First-principles data

We ran r²SCAN with HSE06's shift on amorphous Ti₀.₅₁Bi₀.₃₉Si₀.₁O₁.₈₀₅ (remark: a learned potential made the glass) and found that its calculated optical band gap (Tauc) is 3.825 eV and its RI at 633 nm is 2.316.

When CsGaSe₂-mC64 is calculated with r²SCAN+rVV10, the pressure coefficient of the band gap dE_g/dP is 125 meV/GPa, the calculated band gap volume deformation potential is -3.47 eV, the calculated volume deformation potential of the minimum direct band gap is -3.47 eV and the bulk modulus under hydrostatic loading is 27.8 GPa.

When SrCaMnSe₃ in #63 is calculated with r2SCAN, the average spin moment per Mn atom including induced moments is 4.91 μ_B.

When Ba2WN3 in P-1 is calculated with r²SCAN shifted to the HSE06 gap, the refractive index at 589 nm for light polarized at 24° to a is 2.54, the n(589 nm, E nearly ⊥ ac) is 2.76 and the 589 nm refractive index for polarization 47° off the c-axis is 3.00.

We ran rev-vdW-DF2 on BaMgCdSb₂ in #62 and found that its calculated density is 5.46 g cm⁻³ and its energy above the lowest-energy combination of other phases is 36 meV per atom.

We ran r2SCAN on Sc2CO in R-3m and found that its calculated density is 4.09 g cm⁻³, its energy above the lowest-energy combination of other phases is 20 meV per atom and its energy of cohesion is 6.75 eV atom⁻¹.

We ran r²SCAN+rVV10 with HSE06 band edges on Sb on Sn's site in Cu2HgSnTe2Se2 in C2 (in the growth that favours it most) (remark: further charges may be stable) and found that its formation energy E_f of the defect with charge +1 for a Fermi level at the top of the valence band is 0.35 eV.

We ran r²SCAN+rVV10 on Ag2AsPS4 in P1 and found that its shear modulus of elasticity is 10.6 GPa, its Young's modulus is 27.8 GPa, its Poisson's ratio ν is 0.31, its calculated density is 4.10 g cm⁻³, its bulk modulus under hydrostatic loading is 20.1 GPa and its universal anisotropy index A^U is 6.6.

We ran PBEsol on Zr₃GeP in #1 (38% unlike-species pairs, Cm ordering) and found that its electronic density of states near the Fermi level (within about 0.4 eV) is 0.552 states/eV per atom and its energy relative to the ordered Cmcm structure is 105.0 meV per atom.

When TlAgCaF6 in P42nm is calculated with r2SCAN, the enthalpy of formation is -2.53 eV atom⁻¹.

When Dy3CuSiS7 in P63 is calculated with r2SCAN (remark: signs depend on the cell's orientation), the piezoelectric coefficient e14 is -0.08 C/m2, the piezoelectric coefficient e15 is -0.29 C/m2, the piezoelectric coefficient e31 is -0.43 C/m2 and the piezoelectric coefficient e33 is 1.51 C/m2.

When the (110) surface of Cu2ZnSiTeS3 in Cm (ending in half a plane of Zn over S, from the bulk band edges) is calculated with HSE06, the surface electron affinity χ is 4.10 eV.

We ran r2SCAN on Sr₃SmRhO₆ in #167 and found that its electron–LO-phonon coupling constant α_e is 4.75, its stabilisation energy of the electron polaron is 261 meV, its hole Fröhlich parameter α_h is 4.76, its E_bind of the hole polaron is 263 meV, its polaron effective mass m_p* (holes) is 14 m_0 and its average LO phonon energy is 51 meV.

When Sr₃P in #62 is calculated with r²SCAN+rVV10, the magnetisation μ_0M is 0.075 T and the spin polarization at E_F is 71 %.

We ran r2SCAN on Fe₂CuGe₂ in #51 and found that its wavelength of the reflectance dip is 700 nm and its reflectance R(λ_dip) is 49 %.

When CaLaSn₂ in #38 is calculated with r2SCAN, the volume per atom is 31.2 Å³/atom.

We ran r2SCAN on BaAg₂PtSi in #107 and found that its enthalpy of formation is -0.40 eV atom⁻¹.

When TlMg4Mn6O15 in R32 is calculated with r²SCAN+U, the total spin moment (SOC included) is 21.00 μB per formula unit.

We ran r²SCAN+rVV10 on Pd(001) on Ca-ended CaZrO3(010) (orthorhombic perovskite structure) (remark: this method failed a lab check: a work of adhesion's change between two substrates) and found that its reversible work per unit area to separate the interface into two free surfaces is 1.28 J/m2, its W_ad (capped at 2γ_metal) is 1.28 J/m2 and its equilibrium contact angle is 113 degrees.

When BaCaSi in Pnma is calculated with r2SCAN, the wavenumber shift per unit pressure of the highest-lying mode is 8.3 cm-1/GPa, the Grüneisen constant of the highest-frequency vibration is 1.20, the minimum Grüneisen coefficient of vibrational modes with wavenumbers of at least 50 cm-1 is 0.2 and the K is 33 GPa.

We ran r2SCAN on CePaVO₆ in #163 and found that its total magnetic moment per atom is 0.22 Bohr magnetons per atom.

When HfTiSn in #194 is calculated with r2SCAN, the enthalpy of formation is -0.38 eV atom⁻¹.

We ran HSE06 on ScInGa₂S₆ in #44 and found that its electron band mass is 0.20 m_0.

When Hg₂MnF₆ in #15 is calculated with r²SCAN+U+rVV10, the calculated direct gap E_g^dir is 0.54 eV.

We ran r²SCAN with HSE06 band edges on titanium at the tantalum position (Ti_Ta) in wolframite-type InTaO₄ and found that its (2+/3+) defect level above the top of the valence band is 0.66 eV, its (2+/3+) defect level below the bottom of the conduction band is 4.64 eV, its (−/0) defect level above the top of the valence band is 1.11 eV and its (−/0) defect level below the bottom of the conduction band is 4.19 eV.

We ran r2SCAN on Zr3Co2PtAl3 in P-62m and found that its reflectance at a wavelength of 450 nm is 56 %, its reflectance at a wavelength of 550 nm is 60 %, its reflectance at a wavelength of 633 nm is 59 % and its reflectance at a wavelength of 650 nm is 60 %.

When BaCaPtO3 in C2/m is calculated with r2SCAN, the E_hull is 59 meV per atom, the energy of cohesion is 5.29 eV atom⁻¹, the calculated density is 7.54 g cm⁻³ and the energy of formation including the spin-orbit interaction is -2.233 eV atom⁻¹.

We ran LDA on HgIrF6 in R-3 and found that its electronic density of states near the Fermi level (within about 0.2 eV) is 0.822 states/eV per atom.

We ran r2SCAN on BaZnTeO5 in C2/c and found that its E_hull is 26 meV per atom, its energy of cohesion is 4.35 eV atom⁻¹, its calculated density is 5.91 g cm⁻³ and its energy of formation including the spin-orbit interaction is -1.846 eV atom⁻¹.

We ran HSE06+D3 on Cu₃TaTe₃S in #160 and found that its volume per atom is 23.4 Å³/atom.

In the lab, C4H10N4O2 (P-1) shows a volume of 8.77 Å³/atom (295 K, diffraction). When C₄H₁₀N₄O₂ in #2 is calculated with HSE06+D3, the volume per atom is 8.3 Å³/atom.

We ran r²SCAN+U shifted to the HSE06 gap on Na3Ti2VO6 in P-1 and found that its calculated absorption onset energy minus bandgap is 0.03 eV, its lowest photon energy with direct absorption coefficient α_dir ≥ 10 μm⁻¹ is 1.85 eV and its ideal solar conversion efficiency of a 0.5 micron thick PV cell without phonon-assisted absorption is 26.1 %.